Computed values

At the r2SCAN meta-GGA level, HfAlC₂ (space group No. 123) shows a lowest optical phonon at the zone centre (negative if imaginary) of 193.3 cm⁻¹, a mean linear thermal expansion coefficient at 300 K of 9.791 10⁻⁶/K, a thermal expansion coefficient across the c axis at 300 K of 9.314 10⁻⁶/K, a thermal expansion coefficient along the c axis at 300 K of 10.74 10⁻⁶/K, a mean Grüneisen parameter at 300 K of 2.135 and a heat capacity at constant pressure at 300 K of 81.76 J/(mol K).
According to PET-OMAD-S (machine-learned potential), TiSe2 (space group Fd-3m) has a lowest optical phonon at the zone centre (negative if imaginary) of 83.86 cm⁻¹, a mean linear thermal expansion coefficient at 300 K of 15.63 10⁻⁶/K, a mean Grüneisen parameter at 300 K of 1.199, a heat capacity at constant pressure at 300 K of 72.06 J/(mol K) and an entropy at 298.15 K of 104.16 J/(mol K).
According to r2SCAN meta-GGA, AlCu3 (space group Pmmm) has a lowest optical phonon at the zone centre (negative if imaginary) of 153.5 cm⁻¹, a mean linear thermal expansion coefficient at 300 K of 14.19 10⁻⁶/K, a mean Grüneisen parameter at 300 K of 1.991, a heat capacity at constant pressure at 300 K of 95.52 J/(mol K) and an entropy at 298.15 K of 123.16 J/(mol K). Experiment gives AlCu3 (phase not stated) a heat capacity of 96.4 J/(mol K) (298 K).
According to DFT (PBEsol), tetragonal LaVO₄ (space group No. 141) has a lowest optical phonon at the zone centre (negative if imaginary) of 80.45 cm⁻¹, a mean linear thermal expansion coefficient at 300 K of 3.344 10⁻⁶/K, a mean Grüneisen parameter at 300 K of 0.534, a heat capacity at constant pressure at 300 K of 114.00 J/(mol K) and an entropy at 298.15 K of 127.44 J/(mol K). Experimentally, LaVO4 (P21/c) has a linear thermal expansion coefficient of 9.74 10⁻⁶/K (303 to 1173 K, high-temperature powder XRD).
At the DFT (PBEsol) level, Sc6Sn2O (space group Fm-3m) shows a lowest optical phonon at the zone centre (negative if imaginary) of 102.4 cm⁻¹, a mean linear thermal expansion coefficient at 300 K of 12.12 10⁻⁶/K, a mean Grüneisen parameter at 300 K of 1.550, a heat capacity at constant pressure at 300 K of 219.33 J/(mol K) and an entropy at 298.15 K of 289.80 J/(mol K).
According to r2SCAN meta-GGA, InAlB₂N₄ (space group No. 6) has a lowest optical phonon at the zone centre (negative if imaginary) of 116.2 cm⁻¹, a mean linear thermal expansion coefficient at 300 K of 5.370 10⁻⁶/K, a mean Grüneisen parameter at 300 K of 1.456, a heat capacity at constant pressure at 300 K of 115.68 J/(mol K) and an entropy at 298.15 K of 83.84 J/(mol K).
According to r2SCAN meta-GGA, HgCd₂STe₂ (space group No. 8) has a lowest optical phonon at the zone centre (negative if imaginary) of 25.82 cm⁻¹, a mean linear thermal expansion coefficient at 300 K of 4.641 10⁻⁶/K, a mean Grüneisen parameter at 300 K of 0.506, a heat capacity at constant pressure at 300 K of 144.84 J/(mol K) and an entropy at 298.15 K of 280.02 J/(mol K).
At the DFT (PBEsol) level, BaHfN₂ (space group No. 129) shows a lowest optical phonon at the zone centre (negative if imaginary) of 68.22 cm⁻¹, a mean linear thermal expansion coefficient at 300 K of 7.253 10⁻⁶/K, a mean Grüneisen parameter at 300 K of 1.248, a heat capacity at constant pressure at 300 K of 82.88 J/(mol K) and an entropy at 298.15 K of 107.76 J/(mol K).
According to PET-OMAD-S (machine-learned potential), NiSbAs (space group P21/c) has a lowest optical phonon at the zone centre (negative if imaginary) of 62.62 cm⁻¹, a mean linear thermal expansion coefficient at 300 K of 10.83 10⁻⁶/K, a mean Grüneisen parameter at 300 K of 1.617, a heat capacity at constant pressure at 300 K of 71.49 J/(mol K) and an entropy at 298.15 K of 98.64 J/(mol K).
At the PET-OMAD-S (machine-learned potential) level, In₂Ga₂AlP₅ (space group No. 119) shows a lowest optical phonon at the zone centre (negative if imaginary) of 53.89 cm⁻¹, a mean linear thermal expansion coefficient at 300 K of 3.299 10⁻⁶/K, a mean Grüneisen parameter at 300 K of 0.439, a heat capacity at constant pressure at 300 K of 220.7 J/(mol K) and an entropy at 298.15 K of 292.4 J/(mol K).
At the PET-OMAD-S (machine-learned potential) level, BePbPAs (space group No. 24) shows a lowest optical phonon at the zone centre (negative if imaginary) of 68.63 cm⁻¹, a mean linear thermal expansion coefficient at 300 K of 7.259 10⁻⁶/K, a mean Grüneisen parameter at 300 K of 0.827, a heat capacity at constant pressure at 300 K of 86.48 J/(mol K) and an entropy at 298.15 K of 119.08 J/(mol K).
At the PET-OMAD-S (machine-learned potential) level, alpha-CaF₂ (CaF2-type starting structure) shows a lowest optical phonon at the zone centre (negative if imaginary) of 250.1 cm⁻¹, a mean linear thermal expansion coefficient at 300 K of 19.35 10⁻⁶/K, a mean Grüneisen parameter at 300 K of 1.767, a heat capacity at constant pressure at 300 K of 67.83 J/(mol K) and an entropy at 298.15 K of 69.48 J/(mol K). Experiment gives it a linear thermal expansion coefficient of 18.85 10⁻⁶/K (cubic, single crystal, 300 K), a Grüneisen parameter of 1.68 (fluorite, thermodynamic, from thermal expansion, compressibility and specific heat), a heat capacity of 68.7 J/(mol K) (fluorite, 298 K) and a standard entropy of 68.87 J/(mol K) (fluorite, 298 K).
According to PET-OMAD-S (machine-learned potential), GaAl3Sb4 (space group P-4m2) has a lowest optical phonon at the zone centre (negative if imaginary) of 53.56 cm⁻¹, a mean linear thermal expansion coefficient at 300 K of 3.517 10⁻⁶/K, a mean Grüneisen parameter at 300 K of 0.383, a heat capacity at constant pressure at 300 K of 184.40 J/(mol K) and an entropy at 298.15 K of 275.20 J/(mol K).
At the r2SCAN meta-GGA level, alpha-CdP₂ shows a lowest optical phonon at the zone centre (negative if imaginary) of 57.55 cm⁻¹, a mean linear thermal expansion coefficient at 300 K of 6.404 10⁻⁶/K, a mean Grüneisen parameter at 300 K of 0.774, a heat capacity at constant pressure at 300 K of 65.85 J/(mol K) and an entropy at 298.15 K of 88.14 J/(mol K). Experiment gives CdP2 (P43212) a heat capacity of 68.19 J/(mol K) (300 K).
According to r2SCAN meta-GGA, CdGeAs₂ (space group No. 115) has a lowest optical phonon at the zone centre (negative if imaginary) of 48.71 cm⁻¹, a mean linear thermal expansion coefficient at 300 K of 6.523 10⁻⁶/K, a mean Grüneisen parameter at 300 K of 0.761, a heat capacity at constant pressure at 300 K of 95.36 J/(mol K) and an entropy at 298.15 K of 151.28 J/(mol K). Experimentally, CdGeAs2 (I-42d) has a heat capacity of 96 J/(mol K) and a standard entropy of 164.1 J/(mol K).
At the DFT (PBEsol) level, SrSi2 (space group P4332) shows a lowest optical phonon at the zone centre (negative if imaginary) of 62.09 cm⁻¹, a mean linear thermal expansion coefficient at 300 K of 11.14 10⁻⁶/K, a mean Grüneisen parameter at 300 K of 1.294, a heat capacity at constant pressure at 300 K of 68.49 J/(mol K) and an entropy at 298.15 K of 91.86 J/(mol K).
According to DFT (PBEsol), InAlO₃ (space group No. 194) has a lowest optical phonon at the zone centre (negative if imaginary) of 91.03 cm⁻¹, a mean linear thermal expansion coefficient at 300 K of 5.405 10⁻⁶/K, a thermal expansion coefficient across the c axis at 300 K of 6.782 10⁻⁶/K, a thermal expansion coefficient along the c axis at 300 K of 2.653 10⁻⁶/K, a mean Grüneisen parameter at 300 K of 1.154 and a heat capacity at constant pressure at 300 K of 91.70 J/(mol K).
According to PET-OMAD-S (machine-learned potential), CuAl₂Se₄ (space group No. 121) has a lowest optical phonon at the zone centre (negative if imaginary) of 57.73 cm⁻¹, a mean linear thermal expansion coefficient at 300 K of 10.13 10⁻⁶/K, a mean Grüneisen parameter at 300 K of 0.719, a heat capacity at constant pressure at 300 K of 161.91 J/(mol K) and an entropy at 298.15 K of 244.58 J/(mol K).
At the DFT (PBEsol) level, SnPbGe2 (space group P-4m2) shows a lowest optical phonon at the zone centre (negative if imaginary) of 32.84 cm⁻¹, a mean linear thermal expansion coefficient at 300 K of 5.987 10⁻⁶/K, a mean Grüneisen parameter at 300 K of 0.628, a heat capacity at constant pressure at 300 K of 96.36 J/(mol K) and an entropy at 298.15 K of 169.28 J/(mol K).
At the PET-OMAD-S (machine-learned potential) level, Nb3Rh (space group Fm-3m) shows a lowest optical phonon at the zone centre (negative if imaginary) of 161.1 cm⁻¹, a mean linear thermal expansion coefficient at 300 K of 7.103 10⁻⁶/K, a mean Grüneisen parameter at 300 K of 1.710, a heat capacity at constant pressure at 300 K of 95.64 J/(mol K) and an entropy at 298.15 K of 131.16 J/(mol K).
At the r2SCAN meta-GGA level, RhPSe (space group No. 198) shows a lowest optical phonon at the zone centre (negative if imaginary) of 146.1 cm⁻¹, a mean linear thermal expansion coefficient at 300 K of 6.616 10⁻⁶/K, a mean Grüneisen parameter at 300 K of 1.437, a heat capacity at constant pressure at 300 K of 66.03 J/(mol K) and an entropy at 298.15 K of 70.35 J/(mol K).
At the PET-OMAD-S (machine-learned potential) level, iridarsenite (IrAs₂) (space group No. 14) shows a lowest optical phonon at the zone centre (negative if imaginary) of 93.21 cm⁻¹, a mean linear thermal expansion coefficient at 300 K of 6.391 10⁻⁶/K, a mean Grüneisen parameter at 300 K of 1.332, a heat capacity at constant pressure at 300 K of 69.75 J/(mol K) and an entropy at 298.15 K of 87.39 J/(mol K).
According to r2SCAN meta-GGA, CaAuO2 (space group C2/m) has a lowest optical phonon at the zone centre (negative if imaginary) of 76.27 cm⁻¹, a mean linear thermal expansion coefficient at 300 K of 9.978 10⁻⁶/K, a mean Grüneisen parameter at 300 K of 1.281, a heat capacity at constant pressure at 300 K of 84.28 J/(mol K) and an entropy at 298.15 K of 100.60 J/(mol K).
At the DFT (PBEsol) level, antiperovskite Y₃AlC shows a lowest optical phonon at the zone centre (negative if imaginary) of 101.3 cm⁻¹, a heat capacity at constant pressure at 300 K of 113.55 J/(mol K) and an entropy at 298.15 K of 155.10 J/(mol K).
According to PET-OMAD-S (machine-learned potential), HfRuIrGa (space group No. 216) has a lowest optical phonon at the zone centre (negative if imaginary) of 167.1 cm⁻¹, a mean linear thermal expansion coefficient at 300 K of 7.387 10⁻⁶/K, a mean Grüneisen parameter at 300 K of 1.861, a heat capacity at constant pressure at 300 K of 95.88 J/(mol K) and an entropy at 298.15 K of 132.44 J/(mol K).
At the r2SCAN meta-GGA level, ε-Ti₂N (space group No. 136) shows a lowest optical phonon at the zone centre (negative if imaginary) of 77.52 cm⁻¹, a mean linear thermal expansion coefficient at 300 K of 5.643 10⁻⁶/K, a mean Grüneisen parameter at 300 K of 1.383, a heat capacity at constant pressure at 300 K of 59.07 J/(mol K) and an entropy at 298.15 K of 51.99 J/(mol K).
According to PET-OMAD-S (machine-learned potential), Nb3Cu (space group Cmmm) has a lowest optical phonon at the zone centre (negative if imaginary) of 81.41 cm⁻¹, a mean linear thermal expansion coefficient at 300 K of 10.03 10⁻⁶/K, a mean Grüneisen parameter at 300 K of 1.868, a heat capacity at constant pressure at 300 K of 97.00 J/(mol K) and an entropy at 298.15 K of 143.44 J/(mol K).
According to r2SCAN meta-GGA, RhIn2 (space group Fm-3m) has a lowest optical phonon at the zone centre (negative if imaginary) of 142.4 cm⁻¹, a mean linear thermal expansion coefficient at 300 K of 11.26 10⁻⁶/K, a mean Grüneisen parameter at 300 K of 1.873, a heat capacity at constant pressure at 300 K of 74.91 J/(mol K) and an entropy at 298.15 K of 122.04 J/(mol K).
According to r2SCAN meta-GGA, GaAl₂N₃ (space group No. 36) has a lowest optical phonon at the zone centre (negative if imaginary) of 181.6 cm⁻¹, a mean linear thermal expansion coefficient at 300 K of 3.145 10⁻⁶/K, a mean Grüneisen parameter at 300 K of 0.804, a heat capacity at constant pressure at 300 K of 94.62 J/(mol K) and an entropy at 298.15 K of 69.42 J/(mol K).
According to DFT (PBEsol), MgGeO₃ (space group No. 12) has a lowest optical phonon at the zone centre (negative if imaginary) of 103.8 cm⁻¹, a mean electronic relative permittivity of 3.427, a mean linear thermal expansion coefficient at 300 K of 7.493 10⁻⁶/K, a mean Grüneisen parameter at 300 K of 0.988, a heat capacity at constant pressure at 300 K of 90.90 J/(mol K) and an entropy at 298.15 K of 81.85 J/(mol K). Measurements on MgGeO3 (R-3) find a linear thermal expansion coefficient of 7.77 10⁻⁶/K (333 K, X-ray powder diffraction). Measurements on MgGeO3 (phase not stated) find a standard entropy of 70.5 J/(mol K) (298 K).
According to DFT (PBEsol), GaBNP (space group No. 26) has a lowest optical phonon at the zone centre (negative if imaginary) of 120.2 cm⁻¹, a mean linear thermal expansion coefficient at 300 K of 4.494 10⁻⁶/K, a mean Grüneisen parameter at 300 K of 0.926, a heat capacity at constant pressure at 300 K of 68.16 J/(mol K) and an entropy at 298.15 K of 58.56 J/(mol K).
At the r2SCAN meta-GGA level, tetragonal SnP shows a lowest optical phonon at the zone centre (negative if imaginary) of 197.7 cm⁻¹, a mean linear thermal expansion coefficient at 300 K of 10.77 10⁻⁶/K, a thermal expansion coefficient across the c axis at 300 K of 15.16 10⁻⁶/K, a thermal expansion coefficient along the c axis at 300 K of 1.990 10⁻⁶/K, a mean Grüneisen parameter at 300 K of 1.158 and a heat capacity at constant pressure at 300 K of 47.70 J/(mol K).